Task: give the experimental result for Cu2P2O7 (C2/c, Z = 4, diffraction).
Answer: unit cell volume 480.5 Å³, or 10.92 Å³ per atom

Task: give the experimental result for PuFe2 (Cu2Mg type, Fd-3m, 24 atoms per cell, Pu-rich).
Answer: unit cell volume 370.1 Å³, or 15.42 Å³ per atom

Task: give the experimental result for ZrPt (Pm-3m, 2 atoms per cell, diffraction).
Answer: unit cell volume 36.26 Å³, or 18.13 Å³ per atom

Q: What unit cell volume has been measured for Cu2FeSiS4 (Pmn21, Z = 2, single crystal, 295 K, single-crystal X-ray diffraction)?
A: 292 Å³, or 18.25 Å³ per atom.